compound, space group, functional, result, experiment
K₂PtS₂, "Immm, No. 71", DFT-r2SCAN, shear modulus μ 21.5 GPa; Young's modulus 54.8 GPa; Poisson's ratio 0.27; crystal density 4.64 g/cc; bulk modulus (K) 37.4 GPa; universal anisotropy index A^U 1.3, -
Nd₂Zn₅Sn, "Cmcm, No. 63", DFT-r2SCAN, shear modulus μ 49.8 GPa; Young's modulus 123 GPa; Poisson's ratio 0.23; crystal density 7.41 g/cc; bulk modulus (K) 76.8 GPa; universal anisotropy index A^U 0.21, -
ZnIn₂O₄, "P4₁22, No. 91", DFT-r2SCAN, shear modulus μ 50 GPa; Young's modulus 136 GPa, -
Pt7Sb, Fm-3m, DFT-r2SCAN, shear modulus μ 33 GPa; Young's modulus 95 GPa, -
LiEu₂Si₃, "C2/m, No. 12", DFT-r2SCAN, shear modulus μ 43.6 GPa; Young's modulus 104 GPa; Poisson's ratio 0.19; crystal density 5.05 g/cc; bulk modulus (K) 55.1 GPa; universal anisotropy index A^U 0.19, -
HgCd₃Te₄, "I4̄2m, No. 121", r2SCAN+rVV10, shear modulus μ 13.5 GPa; Young's modulus 36.7 GPa; Poisson's ratio 0.36; crystal density 6.28 g/cc; bulk modulus (K) 42.8 GPa; universal anisotropy index A^U 1.1, -
AgPdSe2, R-3m, DFT-r2SCAN, shear modulus μ 21.7 GPa; Young's modulus 60.0 GPa; Poisson's ratio 0.38; crystal density 7.90 g/cc; bulk modulus (K) 86.5 GPa; universal anisotropy index A^U 1.2, -
V₅Mo₄Rh, "P4/mmm, No. 123", DFT-r2SCAN, shear modulus μ 72.9 GPa; Young's modulus 199 GPa; Poisson's ratio 0.36; crystal density 8.69 g/cc; bulk modulus (K) 239 GPa; universal anisotropy index A^U 0.93, -
In3TaS2, R3m, r2SCAN+rVV10, shear modulus μ 15 GPa; Young's modulus 41 GPa, -
9R Na, R-3m, DFT-r2SCAN, shear modulus μ 2.8 GPa; Young's modulus 7.4 GPa; Poisson's ratio 0.34; crystal density 1.01 g/cc; bulk modulus (K) 7.7 GPa; universal anisotropy index A^U 1.6, "Na (Im-3m): shear modulus 2.53 GPa, Young's modulus 3.9 GPa (polycrystal, 295 K, nanoindentation), Poisson's ratio 0.32 (polycrystal); Na (bcc, Im-3m): density 0.97 g/cm³; Na (phase not stated): bulk modulus 6.6 GPa (293 K, cubic, from single-crystal elastic constants)"
IrS₄, "P2₁/m, No. 11", r2SCAN+rVV10, shear modulus μ 23 GPa; Young's modulus 59 GPa, -
Co₂ZnGa₅, "P4₂/m, No. 84", DFT-r2SCAN, shear modulus μ 71.6 GPa; Young's modulus 177 GPa; Poisson's ratio 0.24; crystal density 7.26 g/cc; bulk modulus (K) 112 GPa; universal anisotropy index A^U 0.40, -
Tm₆Zn₂₃, "Fm3̄m, No. 225", DFT-r2SCAN, shear modulus μ 50.3 GPa; Young's modulus 127 GPa; Poisson's ratio 0.26; crystal density 8.69 g/cc; bulk modulus (K) 89.6 GPa; universal anisotropy index A^U 0.35, -
matlockite-type BaBrF, -, r2SCAN+rVV10, shear modulus μ 20.7 GPa; Young's modulus 53.8 GPa; Poisson's ratio 0.30; crystal density 5.25 g/cc; bulk modulus (K) 44.9 GPa; universal anisotropy index A^U 0.40, "density 4.96 g/cm³ (tetragonal), bulk modulus 42 GPa (powder, high-pressure X-ray diffraction)"
LaInSb2, P4/mmm, r2SCAN+rVV10, shear modulus μ 18.2 GPa; Young's modulus 49.5 GPa; Poisson's ratio 0.36; crystal density 7.48 g/cc; bulk modulus (K) 59.0 GPa; universal anisotropy index A^U 1.8, -
Fe₆Zn₂CN, "C2/m, No. 12", DFT-r2SCAN, shear modulus μ 86.6 GPa; Young's modulus 221 GPa; Poisson's ratio 0.28; crystal density 7.28 g/cc; bulk modulus (K) 163 GPa; universal anisotropy index A^U 0.16, -